Simulation summary

crystal, symmetry, case, method, remark, result, measured
P4/nmm CuMnAs(100) on P6_3/mmc BN(0001), -, -, r²SCAN+rVV10, this method failed a lab check: work of separation, ideal work of separation 0.35 J m⁻², -
ordered AlSb0.5P0.5, P-4m2, -, r²SCAN+rVV10, -, rms atomic displacement of aluminum per Cartesian direction at 0 K 0.053 Å; rms atomic displacement of antimony per Cartesian direction at 0 K 0.038 Å; rms atomic displacement of phosphorus per Cartesian direction at 0 K 0.050 Å, -
Hf8C4N, R-3m, -, r²SCAN, -, ω_p 2.73 eV; Fermi velocity v_F (rms) 3.32 ×10⁵ m/s; ρλ 23.9 ×10⁻¹⁶ Ω m²; plasma frequency along the direction where it is lowest 1.79 eV; maximum Drude plasma frequency 3.10 eV; product of bulk resistivity and mean free path (ρ_0λ) along the optimal axis 19.1 ×10⁻¹⁶ Ω m², -
Au2Zn4Sn, P4_2/mnm, -, r²SCAN, -, 5d-projected electron count per Au site in the occupied bands 9.7; occupied Au 5d band center relative to the Fermi level -5.14 eV; 3d-projected electron count per Zn site in the occupied bands 10; occupied Zn 3d band center relative to the Fermi level -7.61 eV; 5s-projected electron count per Sn site in the occupied bands 1.8; occupied Sn 5s band center relative to the Fermi level -6.71 eV, -
Ag2Au7In2, Immm, -, r²SCAN, -, 11 component of the elastic stiffness tensor in Voigt notation 128 GPa; 12 component of the elastic stiffness tensor in Voigt notation 115 GPa; 13 component of the elastic stiffness tensor in Voigt notation 106 GPa; 22 component of the elastic stiffness tensor in Voigt notation 137 GPa; 23 component of the elastic stiffness tensor in Voigt notation 101 GPa; 33 component of the elastic stiffness tensor in Voigt notation 142 GPa, -
Ca3GaAlSn2, Imm2, -, r²SCAN, -, small-sphere absorption in water over the 400–700 nm range 11 μm²/μm³; small-sphere absorption in water over the 700–1350 nm range 4.5 μm²/μm³, -
rutile MgF2, P42/mnm, +3% shear strain between [001] and [110], LDA, -, E(ε) − E(0) 1.648 meV/atom; shear stress 1.636 GPa, -
RbS2IO8, C2/m, -, r²SCAN, -, bulk elastic modulus 15 GPa, -
KRuO3, R-3, +4.5% (0001) biaxial strain, r²SCAN+rVV10, "doubtful: the average over energy may be far from the value at the Fermi level itself, and can even change the other way", density of states within about 0.2 eV of the Fermi energy 0.540 states/eV per atom, -
Ce2ZrTiN5, Cmc2_1, -, r²SCAN, -, abs(C_Q) for Ti 22.7 MHz; highest NQR transition frequency for Ti 4.71 MHz, -
Cs2TlTeSe, P21/m, -, r²SCAN+rVV10, -, theoretical band gap in the presence of spin-orbit coupling 0.00 eV, -
Ca3Ga3TaSi2O14, P321, -, SCAN, -, c33 233 GPa; c44 32.0 GPa; c66 40.8 GPa, "C33 227.3 GPa (296 K, at constant electric field), C44 41.5 GPa (impedance and pulse-echo), C66 44.2 GPa (langasite type, single crystal, 298 K, resonance-antiresonance)"
AgSeF6, P312, -, r²SCAN, -, imaginary part of the interband dielectric function at 0.5 eV 0.00; imaginary part of the interband dielectric function at 0.75 eV 0.10; imaginary part of the interband dielectric function at 1 eV 4.5; imaginary part of the interband dielectric function at 1.25 eV 4.6; imaginary part of the interband dielectric function at 1.5 eV 2.5; imaginary part of the interband dielectric function at 2 eV 0.61, -
BaAu2SnS4, I222, holes, HSE06+SOC, -, maximum PF/τ at 300 K 3.5 ×10¹⁰ W/(m K² s); maximum PF/τ at 600 K 9.3 ×10¹⁰ W/(m K² s); maximum PF/τ at 900 K 16 ×10¹⁰ W/(m K² s), -
P4/nmm AgLaOS(001) on Fm-3m RbI(100), -, -, r²SCAN+rVV10 with HSE06 band edges, -, valence band lineup (AgLaOS measured from RbI) 0.84 eV; conduction band lineup (AgLaOS measured from RbI) -1.37 eV, -
BaLa2ZnO5, I4/mcm, "Va_La defect, at the chemical potential limit most favorable to the defect", r²SCAN with HSE06 band edges, further charges may be stable, formation energy ΔE_f with the Fermi level at the center of the bandgap 0.07 eV, -
ZrNbNiSi2, C2/m, -, r²SCAN, -, G 106 GPa; E-modulus 267 GPa; ν 0.26; D_calc 6.60 g cm⁻³; bulk modulus (K) 186 GPa; universal anisotropic index 0.18, -
P2_1/c LaTaO4(100) on an I-42d CuGaSe2(110) substrate, -, -, r²SCAN+rVV10 with HSE06 band edges, -, valence band lineup (LaTaO4 measured from CuGaSe2) -3.10 eV; conduction band lineup (LaTaO4 measured from CuGaSe2) 0.53 eV, -
La3MoN5, I4/mcm, electrons, HSE06+SOC, -, thermopower S with 1e+18 carriers/cm³ at 900 K -736 μV K⁻¹; thermopower S with 1e+19 carriers/cm³ at 900 K -542 μV K⁻¹; thermopower S with 1e+20 carriers/cm³ at 900 K -345 μV K⁻¹; thermopower S with 1e+21 carriers/cm³ at 900 K -157 μV K⁻¹, -
SrCu2Si, P6_3/mmc, -, PET-MAD-S 1.6 (machine-learned potential), -, c44 18.52 GPa; Poisson's ratio from the Hill-averaged bulk and shear moduli 0.274; polycrystalline longitudinal elastic wave velocity v_l 4.881 km s⁻¹; transverse sound velocity v_t of the polycrystalline aggregate 2.725 km s⁻¹; elastic-constant Debye temperature T_D 334.5 K, -
La2AgCuSi2, P-6m2, -, HSE06, -, enthalpy of formation -0.65 eV atom⁻¹, -
In6As5P, P31m, -, PET-OMat-S+D3(BJ) (machine-learned potential), -, V/N 28.1 A^3/atom, -
Co3Ni2Pt3, Immm, -, r²SCAN, -, Co-site μ_spin magnitude (incl. SOC) 2.12 μ_B; Ni-site μ_spin magnitude (incl. SOC) 0.88 μ_B; Pt-site μ_spin magnitude (incl. SOC) 0.37 μ_B; net spin moment with SOC 8.66 μB per formula unit, -
alpha-Eu2GeS4, -, -, r²SCAN and HSE06, -, maximum longitudinal piezoelectric coefficient e_33* 0.69 C/m2; max. longitudinal piezo coefficient d 13.9 pC/N; maximum shear piezoelectric charge constant 13.1 pC/N; absolute hydrostatic piezoelectric constant d_h 8.1 pC/N; highest longitudinal piezoelectric coefficient g 118 mV m/N; highest thickness coupling coefficient k_t² 7.1 %, -
BaMgAg2Nb2O8, P-3, -, r²SCAN, -, bulk elastic modulus 89 GPa, -
C21H16O3, P21, -, HSE06, -, theoretical VBM–CBM gap 3.52 eV, -
TeSe2, P4_12_12, -, HISS+SOC, -, theoretical E_g^dir 1.572 eV, -
C7H6N4S, P-1, -, r²SCAN+rVV10, -, phonon free energy at 50 K 193 meV/atom; phonon free energy at 100 K 191 meV/atom; phonon free energy at 200 K 185 meV/atom; phonon free energy at 298 K 174 meV/atom; phonon free energy at 600 K 121 meV/atom; phonon free energy at 1000 K 13 meV/atom, -
W2Cr, Cmcm, -, r²SCAN, -, enthalpy of formation 0.14 eV atom⁻¹, -
C13H10N4O, P-1, -, r²SCAN+rVV10, -, E_above_hull 234 meV/atom; energy of cohesion 5.23 eV atom⁻¹; D_calc 1.53 g cm⁻³, -
BaMo(BO3)2, P-1, -, r²SCAN+U, -, abs(C_Q) for Mo 6.44 MHz; highest NQR transition frequency for Mo 1.87 MHz; main component V_zz of the EFG tensor at B 2.69 ×10²¹ V/m²; EFG asymmetry parameter η at the B site 0.14; abs(C_Q) for B 2.64 MHz; highest NQR transition frequency for B 1.32 MHz, -
CsK2CeF6, R3, -, r²SCAN+U, -, 4f-projected electron count per Ce site in the occupied bands 1.2; VBM-referenced center of mass of the occupied Ce 4f partial DOS -0.45 eV; 2p-projected electron count per F site in the occupied bands 5.6; VBM-referenced center of mass of the occupied F 2p partial DOS -5.16 eV, -